{"compound": "CrAu4", "space_group": "C2/m", "method": "HSEsol", "D(E) averaged from about 0.4 eV below to about 0.4 eV above E_F [states/eV per atom]": 0.251, "largest atomic spin magnetic moment [μB]": 4.045, "observed": "CrAu4 (Au4X structure, I4/m): ordered moment = 3.2 μB (for Cr, literature magnetic measurement)"}
{"compound": "Ni₃Co", "space_group": "P6₃/mmc", "method": "r2SCAN", "volume per atom [A^3/atom]": 10.6}
{"compound": "ZnCa₅O₆", "space_group": "C2/m", "system": "O vacancy, Wyckoff 8j, x = 0.24, y = 0.34, z = 0.75", "method": "r2SCAN with HSE06 band edges", "remark": "further charges may be stable", "double donor level (+/2+) above E_v [eV]": 2.84, "double donor level (+/2+) below E_c [eV]": 2.30, "donor level (0/+) above E_v [eV]": 3.33, "donor level (0/+) below E_c [eV]": 1.82}
{"compound": "Sc₂O₂BrCl", "space_group": "Pmm2", "method": "r2SCAN", "conduction band edge slope dE_c/dT at 300 K with fixed lattice parameters [meV/K]": -0.30, "zero-point shift ΔE_CBM excluding lattice expansion [meV]": -250, "fixed-lattice ΔE_CBM(300 K) [meV]": -293}
{"compound": "Ba₃B₂S₆", "space_group": "C2/c", "method": "r2SCAN+rVV10", "S rms displacement from equilibrium along a, ⟨u_a²⟩^(1/2), at 298 K [angstrom]": 0.120, "RMS atomic displacement (S, b axis, 298 K) [angstrom]": 0.104, "rms displacement of S along c at 298 K [angstrom]": 0.111}
{"compound": "Y2Bi2O7", "space_group": "Fd-3m", "method": "r2SCAN", "hydrostatic bulk modulus [GPa]": 141}
{"compound": "RbK₂C₂O₆", "space_group": "R-3m", "method": "r2SCAN", "abs(C_Q) for K [MHz]": 1.60, "max. NQR freq. (K) [MHz]": 0.802, "principal EFG component V_zz at the C site [×10²¹ V/m²]": 3.08, "η of the EFG at C": 0.00, "principal EFG component V_zz at the O site [×10²¹ V/m²]": 9.32, "η of the EFG at O": 0.25}
{"compound": "amorphous Al50Si50 oxide", "method": "r2SCAN+rVV10", "remark": "a learned potential made the glass", "material density [g/cc]": 2.562, "E [GPa]": 86.507, "mean cationic coordination number ⟨CN⟩": 4.171, "mean bond distance [angstrom]": 1.713, "ΔE_f [eV atom⁻¹]": -3.038}
{"compound": "Fe6Si3N2", "space_group": "R-3m", "system": "at 6 GPa", "method": "OFR2", "D(E) averaged from about 0.4 eV below to about 0.4 eV above E_F [states/eV per atom]": 0.783, "spin polarization P close to the Fermi level [%]": -15.42, "largest atomic spin magnetic moment [μB]": 2.173}
{"compound": "Nb₂TiZrSi₂", "space_group": "P4mm", "method": "r2SCAN-L", "D(E) averaged from about 0.2 eV below to about 0.2 eV above E_F [states/eV per atom]": 0.490}
{"compound": "InZn₅Y₆", "space_group": "Immm", "method": "r2SCAN", "optical absorption per unit volume of a small spherical particle in water between 400 and 700 nm [μm²/μm³]": 15, "optical absorption per unit volume of a small spherical particle in water between 700 and 1350 nm [μm²/μm³]": 5.3}
{"compound": "CoMn₃As₄", "space_group": "P2/m", "method": "r2SCAN", "g(E_F) [per eV per atom]": 0.34}